formula & symmetry & system & expt. & method & remark & result \\
\hline
CuScTe$_{2}$ & No. 160 & temp. 300 K & - & r²SCAN+rVV10 & - & cubic forces at classical thermal displacements percent of harmonic 22; four phonon percent of heat carrying phonons scattering 10; tunnelling percent of conductivity 1 \\
PSnF$_{7}$ & No. 2 & - & - & rVV10 & - & lowest optical phonon at the zone centre (negative if imaginary) -38.21 cm⁻¹ \\
CsCl-type NdHg & - & - & volume 26.98 Å³/atom (diffraction) & SevenNet-0 (machine-learned potential) & - & volume 28.4 Å³ per atom \\
ZrTe3 & P21/m & - & - & r²SCAN+rVV10 & - & states at Fermi level with spin-orbit coupling 0.27 per eV per atom \\
F-43m ScAuSn(100) on R-3m CuAlO2(01-12) & - & - & - & r²SCAN+rVV10 with HSE06 band edges & - & valence offset (film less substrate) 2.31 eV; conduction offset (film less substrate) -1.03 eV \\
Sc$_{2}$TeSe$_{3}$ & No. 115 & - & - & PBEsol & without LO-TO splitting & top optical phonon 219 cm⁻¹ \\
inverse spinel Zn$_{2}$SnO$_{4}$ & No. 74 & N$_{O}$, Wyckoff position 8i (0.23, 0.25, 0.0) & - & r²SCAN with HSE06 band edges & - & unpaired electrons (charge 0) 1; unpaired electrons (charge -1) 0.00 \\
In2Ga2P3As & Cmm2 & - & - & PBEsol & doubtful: differences from other cells or methods may come from unequal k-meshes, smearings or other settings & mean linear thermal expansion coefficient at 300 K 4.677 10⁻⁶/K; mean Grüneisen parameter at 300 K 0.619 \\
Cu4HgO5 & I4/m & - & - & OFR2 & - & density of states within about 0.2 eV of the Fermi level 0.652 states/eV per atom \\
hexagonal WO$_{3}$ & No. 191 & hole carriers & - & r²SCAN+SOC & The undoped crystal's own electrons and holes change the coefficient by 10 μV/K or more up to 10¹⁸ per cm³ at 600 K and up to 10¹⁹ at 900 K, and the second set's often at heavier doping and lower temperature too. Those values, of which some even have their sign reversed, hang on the gap, and on giving electrons and holes the same relaxation time. r2SCAN usually makes a gap too narrow. HSE06 gives these bands a gap of 1.68 eV & highest power factor over relaxation time (300 K) 25 ×10¹⁰ W/(m K² s); highest power factor over relaxation time (600 K) 49 ×10¹⁰ W/(m K² s); highest power factor over relaxation time (900 K) 67 ×10¹⁰ W/(m K² s) \\
ZrCuSn2 & P4/nmm & - & - & r²SCAN & - & reflectance (450 nm) 55 %; reflectance (550 nm) 54 %; reflectance (633 nm) 54 %; reflectance (650 nm) 54 % \\
Mg$_{8}$PdZn$_{2}$ & No. 12 & - & - & r²SCAN & - & mean Bader charge (Mg) 1.38 e; mean Bader charge (Pd) -4.39 e; mean Bader charge (Zn) -3.32 e \\
Zn2SiO4-III & Pnma & O vacancy, site 4c at 0.39 0.25 0.86 & - & r²SCAN with HSE06 band edges & further charges may be stable & transition level above valence band (+2/0) 2.18 eV; transition level below conduction band (+2/0) 2.53 eV \\
NiC$_{6}$N$_{2}$H$_{4}$Br$_{2}$ & No. 26 & - & - & r²SCAN+rVV10 & - & highest phonon frequency 3221 cm-1; mean phonon frequency 901 cm-1; Debye temperature of the mean phonon frequency 1728 K; widest phonon gap 853 cm-1; zero point energy 167.5 meV/atom; isochoric specific heat at 298 K 0.577 J/(g K) \\
orthorhombic CaTiO$_{3}$ & No. 62 & (1 0 0) slab, outermost layer 2 O, subsurface Ca & - & r²SCAN & - & filled surface states above valence top 0.24 eV; tensile surface stress averaged over directions 0.6 N/m \\
LaLuScCd3 & I4/mmm & on the lattice of LaLuScAg3 & - & r²SCAN & - & lowest optical phonon at the zone centre (negative if imaginary) 28.16 cm⁻¹ \\